Compound  Symmetry  System  measured  Functional  Remark  Result
ordered KTlSe<sub>0.5</sub>S<sub>1.5</sub>  Fmm2  -  -  DD-r²SCANH  -  theoretical band gap 2.64 eV
Zn<sub>3</sub>InGaO<sub>6</sub>  R3m  iron replacing zinc (FeZn), site at 0 0 0.12, multiplicity 3, Wyckoff letter a  -  r²SCAN with HSE06 band edges  further charges may be stable  zero-phonon transition energy for electron capture by the q = +2 defect 2.51 eV; reorganization energy for electron capture by the q = +2 defect 0.97 eV; mean phonon energy ħω for electron capture at q = +2 67 meV; lower limit of the Huang-Rhys parameter for electron capture at q = +2 14.5; emission peak energy for radiative electron capture in charge state +2 1.54 eV
marcasite CrSb<sub>2</sub>  -  -  band gap 0.1 eV (single crystal, activated resistivity)  PBE+D3  D3 may have made this false  theoretical band gap 0.06 eV
SrPd<sub>4</sub>Sb<sub>2</sub>(301) surface  P4<sub>2</sub>/mnm  -  -  r²SCAN  -  surface formation energy 0.94 J m-2
Tl<sub>3</sub>La<sub>2</sub>YSe<sub>6</sub>  C2/m  -  -  r²SCAN+rVV10  -  nearest-neighbour bond length d(Y–Se) 2.88 Å; nearest-neighbour bond length d(La–Se) 3.00 Å; nearest-neighbour bond length d(Tl–Se) 3.29 Å
tetragonal Al2BiSe4  P4/nnc  T = 600 K  -  r²SCAN+rVV10  -  lattice thermal conductivity 1.6 W/(m·K); isotopically pure lattice thermal conductivity 1.7 W/(m·K); lattice thermal conductivity at a grain size of 100 nm 1.2 W/(m·K); lattice component of thermal diffusivity 1.1 mm²/s; ρc_v 1.50 MJ/(m³ K); C<sub>v</sub>-weighted anharmonic phonon linewidth as % of frequency 2.8
CaIn2PbI6  R3  -  -  DFT-LDA  -  orientationally averaged effective hole mass (harmonic average) 1.925 m_0
Mg<sub>2</sub>Al<sub>3</sub>VS<sub>8</sub>  R-3m  -  -  r²SCAN  -  shear modulus of elasticity 35.3 GPa; Young's modulus E 93.2 GPa; Poisson's ratio 0.32; theoretical density 2.73 g cm⁻³; bulk modulus 86.7 GPa; universal anisotropy index (5G_V/G<sub>R</sub> + K<sub>V</sub>/K<sub>R</sub> − 6) 1.5
Cu2CdPbSe2Te2  Fmm2  at 2 GPa  -  DFT-LDA  -  density of states within about 0.2 eV of the Fermi energy 0.258 states/eV per atom
Mg(BF<sub>4</sub>)F  C2/c  -  -  HSE  -  theoretical direct band gap 9.96 eV; theoretical band gap including spin-orbit coupling 9.92 eV
CaSe(100) on top of Sr<sub>2</sub>Nb<sub>2</sub>O<sub>7</sub>(010)  -  -  -  r²SCAN+rVV10  -  W<sub>sep</sub> 0.515 J m-2; minimum atom–atom distance between film and substrate 2.41 Å; interface dipole barrier 0.247 eV
In<sub>13</sub>Ge<sub>25</sub>Se<sub>62</sub> glass (at.%)  -  -  -  r²SCAN with HSE06's shift  a learned potential made the glass; this method failed a lab check: Tauc gap, between like materials  theoretical Tauc band gap 1.365 eV
Hf<sub>6</sub>CoBi<sub>2</sub>  P-62m  -  -  r²SCAN  -  volume per atom 21.2 Å3/atom
Sc2CF2  R-3m  +2.25% biaxial strain in the (0001) plane  -  PET-MAD-S 1.6+D3(BJ) (machine-learned potential)  -  frequency of the lowest Γ-point optical mode (negative values denote imaginary frequencies) 168.5 cm-1
La5Ge6  Cmmm  (010) surface, ending in La over Ge  -  r²SCAN  -  WF 2.29 eV
Sc<sub>4</sub>Pd<sub>3</sub>Pt<sub>2</sub>  C2/m  -  -  r²SCAN  -  CIE L* 72; redness (a*) 2; b* coordinate in CIELAB colour space 8; C*<sub>ab</sub> 9